Calculations on AuNi3Sn3 (Cm, monoclinic) with HISS yield an average DOS within approximately ±0.2 eV of the Fermi level of 0.292 states/eV per atom.
Calculations on C6H12ClNO2 (P2_1, monoclinic) with r²SCAN+rVV10 yield an atomic volume of 8.7 Å^3/atom. Measurements on it find a volume of 9.16 Å³/atom (173 K, diffraction).
With DFT (r2SCAN), we obtain for Zr6PtSb2 (P-62m, hexagonal) (+1.2% biaxial strain in the (11-20) plane) an average DOS within approximately ±0.2 eV of the Fermi level of 0.655 states/eV per atom, a ΔE vs. the undeformed cell of 4.061 meV atom⁻¹ and an average in-plane normal stress (+ tensile, − compressive) of 2.391 GPa.
With DFT (r2SCAN), we obtain for Ca2MnN2 (C2/m) a single-crystal elastic constant C44 of 39.5 GPa, a single-crystal elastic constant C55 of 51.3 GPa, a single-crystal elastic constant C66 of 47.5 GPa, a single-crystal elastic constant C15 of 14.5 GPa, a single-crystal elastic constant C25 of -1.9 GPa and a single-crystal elastic constant C35 of 11.9 GPa.
Calculations on Cl replacing O (Cl_O) in cristobalite-type BAsO4 with r²SCAN with HSE06 band edges yield a (+1/-1) charge transition level above the VBM of 4.24 eV and a (+1/-1) charge transition level below the CBM of 2.62 eV.
Calculations on Sc3Zr3TaN8 (R-3m, rhombohedral) with DFT (r2SCAN) yield a reflectance at a wavelength of 450 nm of 27 %, a reflectance at a wavelength of 550 nm of 14 %, a reflectance at a wavelength of 633 nm of 6 % and a reflectance at a wavelength of 650 nm of 5 %.
Calculations on La3YAl2 (Pmc21) with DFT (r2SCAN) yield a plasma energy of 1.92 eV, a Fermi velocity vF (rms) of 2.12 ×10⁵ m/s, a resistivity–mean free path product (ρλ) of 30.5 ×10⁻¹⁶ Ω m², a smallest intraband plasma frequency of 1.74 eV, a max. plasma freq. of 2.19 eV and a ρ × λ (best axis) of 26.0 ×10⁻¹⁶ Ω m².
Calculations on α-PbO (P4/nmm, tetragonal) with r²SCAN+rVV10 yield a distance to the convex hull of 0.0 meV atom⁻¹, a cohesive energy of the solid of 4.25 eV atom⁻¹, a crystallographic density Dx of 9.34 g/cm3 and a formation energy per atom including spin-orbit coupling of -1.156 eV atom⁻¹. In experiments on PbO (P4/nmm), the cohesive energy is 3.4214 eV per atom (red, 0 K), the density is 9.3 g/cm³ (litharge (tetragonal)) and the formation enthalpy is -219.2 kJ/mol (red form).
Calculations on KTlTi2V2O10 (Pna2_1, orthorhombic) with r²SCAN+U yield a modulus of elasticity in shear of 34 GPa and an E-modulus of 84 GPa.
Calculations on Sc5HfIn6 (Immm, orthorhombic) with DFT (r2SCAN) yield a single-crystal elastic constant C11 of 133 GPa, a single-crystal elastic constant C12 of 56.0 GPa, a single-crystal elastic constant C13 of 39.1 GPa, a single-crystal elastic constant C22 of 124 GPa, a single-crystal elastic constant C23 of 56.7 GPa and a single-crystal elastic constant C33 of 133 GPa.
Calculations on the 1L GaSe/Bi(0001) interface with r²SCAN+rVV10 yield a work per unit area to rigidly separate the interface of 0.228 J m-2, a vertical separation dz at the interface of 3.462 Å, a contact work function of 4.078 eV and a ΔE_vac on adding the sheet of -0.074 eV.
Calculations on L21 MgNi2Sn with DFT (r2SCAN) yield a volume-specific absorption cross-section σ_abs/V of a small sphere in H₂O (400–700 nm) of 18 μm²/μm³ and a volume-specific absorption cross-section σ_abs/V of a small sphere in H₂O (700–1350 nm) of 11 μm²/μm³.
Calculations on Rb2WBr6 (C2/m, monoclinic) with r²SCAN+U+rVV10 yield a single-crystal elastic constant C11 of 31.1 GPa, a single-crystal elastic constant C12 of 12.8 GPa, a single-crystal elastic constant C13 of 9.7 GPa, a single-crystal elastic constant C22 of 31.8 GPa, a single-crystal elastic constant C23 of 8.5 GPa and a single-crystal elastic constant C33 of 34.4 GPa.
Calculations on LaMn4Sn6 (I-42m, tetragonal) with DFT (r2SCAN) (remark: metallic, and in good metals electrons carry most of the heat) yield a B/G of 1.43, a vl of 3.50 km s⁻¹, a shear-wave speed cs of 2.10 km s⁻¹, an average acoustic velocity of 2.33 km s⁻¹, a T_Debye of 246 K and a lower limit of lattice thermal conductivity of 0.54 W m-1 K-1.
Calculations on LaInAl (Immm, orthorhombic) with DFT (r2SCAN) yield an In NQCC (absolute value) of 46.1 MHz, a highest nuclear quadrupole resonance frequency of indium of 7.22 MHz, an electric field gradient (EFG) Vzz at aluminum nuclei of -0.67 ×10²¹ V/m², an EFG asymmetry parameter η at the Al site of 0.59, an Al NQCC (absolute value) of 2.39 MHz and a highest nuclear quadrupole resonance frequency of aluminum of 0.676 MHz.
Calculations on a self-trapped hole in PdSeO3 (C2/m) with r²SCAN+rVV10 (remark: no self-trapped carrier was found) yield a polaron self-trapping energy of 0.00 eV.